At the HISS level, Sc3RuGa2Al3 (space group P-62m, hexagonal) shows a calculated E_g of 0.00 eV. At the HSE06 level, KSnVCl6 (space group P312, trigonal) shows a calculated E_g of 1.73 eV. At the LDA level, FeCo2Ga (space group Fm-3m, cubic) shows an average volume per atom of 10.8 Å^3/atom. Experimentally, it has a volume of 11.80 Å³/atom (diffraction). According to r2SCAN, Sr2Pd2In3 (space group C2/m, monoclinic) has an absorption cross section per particle volume (C_abs/V) for a small sphere immersed in water, 400 to 700 nm of 25 μm²/μm³ and an absorption cross section per particle volume (C_abs/V) for a small sphere immersed in water, 700 to 1350 nm of 6.4 μm²/μm³. According to r2SCAN, α-HC(NH2)2SnI3 (space group Amm2) has an average Bader volume per Sn atom of 26.0 Å^3, an average Bader volume per C atom of 7.9 Å^3, an average Bader volume per N atom of 17.5 Å^3, an average Bader volume per H atom of 4.4 Å^3 and an average Bader volume per I atom of 53.2 Å^3. At the r2SCAN level, Er2GaTe (space group C2/m, monoclinic) (temperature: 300) shows a Γ_4ph/Γ_total of heat-carrying phonons at 300 K (r2SCAN, BTE) of 6.4 % and a thermal-conductivity-weighted median phonon mean free path at 300 K from r2SCAN BTE calculations of 17.7 nm. According to r2SCAN, Bi2CuO4 (space group I4/mmm, tetragonal) has a mean density of states in a window of roughly ±0.2 eV centred on E_F of 0.127 states/eV per atom. According to DD-RSH-CAM, interstitial Mo in Dy2O3 (space group Ia-3) (remark: further charges may be stable; 4f levels left out) has an ε(6+/5+) − E_v of 1.31 eV, an E_c − ε(6+/5+) of 5.60 eV, an ε(5+/4+) − E_v of 2.11 eV, an E_c − ε(5+/4+) of 4.80 eV, an ε(4+/3+) − E_v of 2.22 eV and an E_c − ε(4+/3+) of 4.69 eV. According to HSE06, Zr2CuSn (space group P4/mmm, tetragonal) has a bulk modulus K of 110 GPa. According to r2SCAN, HoPt2In (space group P63/mmc) has a bulk modulus K of 139 GPa. According to r2SCAN shifted to the HSE06 gap, Rb3LiPb4 (space group Cmcm, orthorhombic) has a calculated absorption onset relative to the band gap of 0.31 eV, an E_onset (direct absorption, α = 10/μm) of 1.27 eV, an α at 589 nm (direct transitions only) of 46 per μm and an ideal solar cell efficiency for a 0.5 μm thick absorber with direct absorption only of 13.4 %. At the revTPSS level, MnRh2Sn (space group I4/mmm, tetragonal) shows a mean density of states in a window of roughly ±0.4 eV centred on E_F of 0.317 states/eV per atom and a largest local magnetic moment (spin contribution) of 3.846 μ_B. According to r2SCAN, CsVOF4 (space group Pnma, orthorhombic) has a strongest IR peak position of 625 cm⁻¹, an absolute infrared intensity of the most intense band of 678 km/mol, a total integrated IR intensity of 2137 km/mol and a largest ω_LO among the polar modes of 1086 cm⁻¹. According to r2SCAN, Ca3Au4Ga4 (space group Immm, orthorhombic) has a V_zz(Ga) of 3.78 ×10²¹ V/m², an EFG asymmetry (Ga) of 0.64, a magnitude of e²qQ/h at the Ga site of 15.6 MHz and a position of the highest-frequency peak in the gallium NQR spectrum of 8.32 MHz. At the r2SCAN level, Ca4InSnN2 (space group Amm2) (remark: metallic, and in good metals electrons carry most of the heat) shows a ratio of bulk to shear moduli (K/G) of 1.42, a longitudinal elastic wave velocity (v_l) of 5.03 km s⁻¹, a transverse elastic wave velocity v_t of 3.03 km s⁻¹, an average elastic wave velocity v_m of 3.35 km s⁻¹, a Debye temperature of 358 K and a κ_min of 0.79 W/m-K. At the LDA level, SrNi2Ge (space group P6_3/mmc, hexagonal) shows a ΔH_f of -0.46 eV/atom.